Calculated properties

At the PBEsol level, InB4NSb4 (R3m) (remark: without LO-TO splitting) shows a top optical phonon of 886 cm⁻¹.
At the SevenNet-0 (machine-learned potential) level, ScGeTaO6 (P42nm) (remark: without LO-TO splitting) shows a top optical phonon of 786 cm⁻¹.
At the r2SCAN level, SrCu2Sn2 (C2/m) (-1% uniaxial strain along [001]) (remark: without LO-TO splitting) shows a top optical phonon of 209 cm⁻¹.
At the r2SCAN level, RuMg7Y3 (P63/mmc) (remark: without LO-TO splitting) shows a top optical phonon of 325 cm⁻¹.
At the r2SCAN level, ordered Ge0.4375Si0.5625 (Pm) (remark: without LO-TO splitting) shows a top optical phonon of 492 cm⁻¹.
According to r2SCAN, AlFeMnMo (F-43m) (remark: without LO-TO splitting) has a top optical phonon of 362 cm⁻¹.
At the SG4 level, strontium hexafluoroplumbate (R-3) (in the SrSnF6 lattice) (remark: without LO-TO splitting) shows a top optical phonon of 536 cm⁻¹.
At the PET-OMat-S (machine-learned potential) level, Ti3CuRh2 (Cmmm) (remark: without LO-TO splitting) shows a top optical phonon of 252 cm⁻¹.
According to PBEsol, NbLaMg2O6 (I4/m) (remark: without LO-TO splitting) has a top optical phonon of 860 cm⁻¹.
According to PET-MAD-S 1.6 (machine-learned potential), In2Ga3As4Sb (Imm2) (remark: without LO-TO splitting) has a top optical phonon of 257 cm⁻¹.
At the PBEsol level, GaGe2Sb (I-42d) (at 1.5 gigapascals) (remark: without LO-TO splitting) shows a top optical phonon of 280 cm⁻¹.
At the PET-MAD-S 1.6 (machine-learned potential) level, Zr6MoTi2N3 (C2/m) (-2% axial strain in the [010] direction) (remark: without LO-TO splitting) shows a top optical phonon of 680 cm⁻¹.
As measured, RbCoF3 (Pm-3m) has a highest zone-centre phonon of 372.6 cm⁻¹ (infrared reflectivity fit). According to r²SCAN+U, rubidium cobalt fluoride (Cmcm) (remark: without LO-TO splitting) has a top optical phonon of 520 cm⁻¹.
At the SevenNet-l3i5 (machine-learned potential) level, TaRuPb2O6 (P4/mmm) (remark: without LO-TO splitting) shows a top optical phonon of 711 cm⁻¹.
At the r2SCAN level, AlLu4SiNO8 (P21/c) (remark: without LO-TO splitting) shows a top optical phonon of 1056 cm⁻¹.
According to r²SCAN+rVV10, KF·2H2O (Pmc21) (remark: without LO-TO splitting) has a top optical phonon of 3591 cm⁻¹.